{"compound": "barium tantalum vanadium sulfide (Ba2TaVS6)", "space_group": "C2/m, No. 12", "method": "r²SCAN", "ΔHf [eV per atom]": -1.7}
{"compound": "Ni2Co5Si2Ge2", "space_group": "P3m1, No. 156", "method": "MACE-MPA-0 (machine-learned potential)", "ΔHf [eV per atom]": -0.3}
{"compound": "gamma-lead tetragermanate", "method": "HSE06", "ΔHf [eV per atom]": -1.6}
{"compound": "Sr2GeSe2S2", "space_group": "Ama2, No. 40", "method": "r2SCAN+rVV10", "ΔHf [eV per atom]": -1.6}
{"compound": "B2 MgY", "method": "r²SCAN", "ΔHf [eV per atom]": -0.1, "experiment": "formation enthalpy -25.3 kJ/mol (by calorimetry)"}
{"compound": "SnMoS2Se2", "space_group": "P-6m2", "method": "rSCAN", "remark": "doubtful: it includes the strain energy of another functional's geometry", "ΔHf [eV per atom]": -0.4}
{"compound": "Al4AgZnAu4Sr2", "space_group": "C2/m, No. 12", "method": "r²SCAN", "ΔHf [eV per atom]": -0.6}
{"compound": "Cd4MgSe5", "space_group": "I-4", "method": "LDA", "remark": "doubtful: it includes the strain energy of another functional's geometry", "ΔHf [eV per atom]": -0.7}
{"compound": "HfTa3Fe8", "space_group": "R3m", "method": "r²SCAN", "ΔHf [eV per atom]": -0.1}
{"compound": "GaIn7P5Sb3", "space_group": "R3m, No. 160", "method": "LDA", "remark": "doubtful: it includes the strain energy of another functional's geometry", "ΔHf [eV per atom]": -0.1}
{"compound": "CsRe(CN)3", "space_group": "Fm-3m", "method": "r²SCAN", "ΔHf [eV per atom]": -0.2}
{"compound": "intermetallic PuMn2", "space_group": "R-3m, No. 166", "method": "r²SCAN", "ΔHf [eV per atom]": -0.1}
{"compound": "barium mercury sulfide (Ba2HgS5)", "space_group": "Pnma, No. 62", "method": "r2SCAN-L", "ΔHf [eV per atom]": -1.3}
{"compound": "rubidium sodium gold antimonide (RbNaAuSb)", "space_group": "Ama2, No. 40", "method": "LDA", "ΔHf [eV per atom]": -0.4}
{"compound": "intermetallic HfFeIrGa", "space_group": "F-43m, No. 216", "method": "PBEsol", "ΔHf [eV per atom]": -0.6}
{"compound": "Pt2TaSe5Te", "space_group": "Cm, No. 8", "method": "HSE06+D3(BJ)", "ΔHf [eV per atom]": -0.5}